First-principles data

tetragonal InIr4MgSc2 [P4/mmm, No. 123] was studied in r²SCAN, where its plasma frequency ωp equals 5.3 eV, its RMS Fermi speed equals 0.74 ×10⁶ m/s, its logarithmic average phonon frequency ω_log equals 16 meV, its Allen–Dynes root-mean-square phonon frequency ω2 equals 21 meV, its product λ⟨ω²⟩ of electron-phonon coupling strength and mean-square phonon energy equals 59 meV² and its λ-weighted median phonon energy equals 14 meV.
Within r²SCAN, L12 Ir3Ta is found to have a plasma frequency ωp of 5.4 eV, an RMS Fermi speed of 0.78 ×10⁶ m/s, a logarithmic average phonon frequency ω_log of 19 meV, an Allen–Dynes root-mean-square phonon frequency ω2 of 19 meV, a product λ⟨ω²⟩ of electron-phonon coupling strength and mean-square phonon energy of 77 meV² and a λ-weighted median phonon energy of 20 meV.
orthorhombic GaY2P [Cmcm, No. 63] was studied in r²SCAN, where its ħω_p,a equals 3.6 eV, its plasma energy ħω_p in the b direction equals 1.1 eV and its Drude plasma energy ħω_p in the c direction equals 3.5 eV.
tetragonal GaZr [I41/amd, No. 141] was studied in r²SCAN, where its plasma frequency ωp equals 3.3 eV, its RMS Fermi speed equals 0.41 ×10⁶ m/s, its logarithmic average phonon frequency ω_log equals 17 meV, its Allen–Dynes root-mean-square phonon frequency ω2 equals 19 meV, its product λ⟨ω²⟩ of electron-phonon coupling strength and mean-square phonon energy equals 94 meV² and its λ-weighted median phonon energy equals 17 meV.
hexagonal Fe3Ge was studied in GGA-PBEsol, where its majority-spin plasma energy equals 3.1 eV, its majority-spin DOS at EF equals 0.22 per eV per atom, its EPC constant λ (majority spin) equals 0.20, its λtr (majority spin) equals 0.21, its ħω_p (minority spin) equals 2.5 eV and its minority-spin density of states at the Fermi level equals 0.35 per eV per atom.
Ta5As4 [I4/m] was studied in PBEsol + spin-orbit coupling, where its plasma frequency ωp equals 2.5 eV, its RMS Fermi speed equals 0.35 ×10⁶ m/s, its logarithmic average phonon frequency ω_log equals 17 meV, its Allen–Dynes root-mean-square phonon frequency ω2 equals 20 meV, its product λ⟨ω²⟩ of electron-phonon coupling strength and mean-square phonon energy equals 120 meV² and its λ-weighted median phonon energy equals 17 meV.
Within r²SCAN, orthorhombic ordered Ba0.5Sr0.5Si [Amm2, No. 38] is found to have a plasma frequency ωp of 2.0 eV, an RMS Fermi speed of 0.42 ×10⁶ m/s, a logarithmic average phonon frequency ω_log of 17 meV, an Allen–Dynes root-mean-square phonon frequency ω2 of 22 meV, a product λ⟨ω²⟩ of electron-phonon coupling strength and mean-square phonon energy of 80 meV² and a λ-weighted median phonon energy of 20 meV.
tetragonal YB2C2 [P4/mbm, No. 127] was studied in r²SCAN, where its plasma frequency ωp equals 5.2 eV, its RMS Fermi speed equals 0.77 ×10⁶ m/s, its sum of the spin-up and spin-down DOS at the Fermi energy equals 0.18 per eV per atom, its Eliashberg coupling constant λ equals 0.50, its transport electron-phonon coupling constant equals 0.53 and its phonon energy ħω where cumulative λtr(ω) reaches λtr/2 equals 38 meV. As measured, it has an electron–phonon coupling constant of 0.4 (polycrystal, by McMillan's formula, McMillan formula with Tc = 1.0 K).